Simulation summary

r2SCAN predicts that Sc2Ag2Zn15 (R-3m) has a mean atoms-in-molecules (AIM) basin volume for Sc of 12.9 Å3, a mean atoms-in-molecules (AIM) basin volume for Ag of 18.8 Å3 and a mean atoms-in-molecules (AIM) basin volume for Zn of 15.1 Å3.
r2SCAN+rVV10 with HSE06 band edges gives S vacancy in 1T-PtS2 (P-3m1) (in the growth that favours it most) an E_f(q = 0, E_F = E_VBM) of 1.80 eV, an E_f(q = -1, E_F = E_VBM) of 2.62 eV and an E_f(q = -2, E_F = E_VBM) of 4.41 eV.
r2SCAN predicts that cubic intermetallic TaNbMoFe (F-43m, cubic) has a ΔE_f of -0.04 eV per atom.
r2SCAN+rVV10 gives a film of Ti (10-11) (P6_3/mmc) on MoS2 (0001) (R3m) (remark: this method failed a lab check: work of separation) a separation work of 2.65 J/m².
r2SCAN+U gives monoclinic ordered In0.5Ga0.5VO3 (C2/m, monoclinic) a computed smallest direct band-gap energy E_g,dir of 1.22 eV.
HSE06 predicts that orthorhombic intermetallic Mg3Ta2NbPt6 (Cmmm, orthorhombic) has an electronic DOS in a window of about ±0.4 eV centered on the Fermi energy of 0.296 states/eV per atom, a max. Γ phonon freq. (computed cell) of 324.6 cm-1 and an excess enthalpy over a mechanical mixture of P4/mmm MgTaPt2 and P4/mmm MgNbPt2 of -2.807 meV/atom.
r2SCAN+U gives monoclinic Mn2(SO4)3 (manganese(III) sulfate) (C2/c, monoclinic) a CBM effective mass of 1.80 m_0.
PBEsol predicts that a zinc-on-copper substitution (Zn(Cu)) in tetragonal CuAlSe2 (copper aluminum diselenide) (P4_2/m, tetragonal) (1 in 8) has a net spin magnetic moment per cell of 0.996 μ_B and a largest atomic spin magnetic moment of 0.213 μ_B.
r2SCAN+D3(BJ)-ATM predicts that a sheet of In2S3 (Pbam) (1 layer) (remark: doubtful) has a CBM effective mass of 0.61 m_0.
HSE06 predicts that monoclinic BiNbO4 (bismuth niobate) (C2, monoclinic) has a computed smallest direct band-gap energy E_g,dir of 4.46 eV, a computed band gap including spin-orbit coupling of 3.45 eV and a computed minimum direct band gap with spin-orbit coupling of 3.99 eV. In experiments on BiNbO4 (P-1), the band gap is 3.36 eV (powder, diffuse reflectance). In experiments on BiNbO4 (phase not stated), the band gap is 2.6 eV.
r2SCAN gives orthorhombic RbRhF5 (rubidium rhodium fluoride) (Imma, orthorhombic) a linear pressure coefficient of E_g of 0.6 meV/GPa, a computed slope of E_g versus the natural logarithm of volume of -0.02 eV, a computed direct-gap volume deformation potential a_V of -0.06 eV, a d(log moment)/d(log volume) of 0.08 and a B of 28.7 GPa.
r2SCAN gives rhombohedral Cr1 Ge5 Se1 Te6 (R3m, rhombohedral) a ΔE_f of -0.15 eV per atom.
r2SCAN predicts that the (20-21) surface of BaTcO3 (P63/mmc) has a surface energy of 1.19 J/m².
LDA gives L12 NiPt3 (Pm-3m, cubic) (remark: doubtful) a total magnetic moment per atom of 0.26 μ_B/atom.
r2SCAN predicts that monoclinic C4 F2 K1 O2 (P2/c, monoclinic) has a computed smallest direct band-gap energy E_g,dir of 4.29 eV.
r2SCAN+U gives HfVO4 (C2/m) a V quadrupolar coupling constant C_Q (absolute value) of 7.59 MHz and a highest pure quadrupole resonance frequency of vanadium of 1.58 MHz.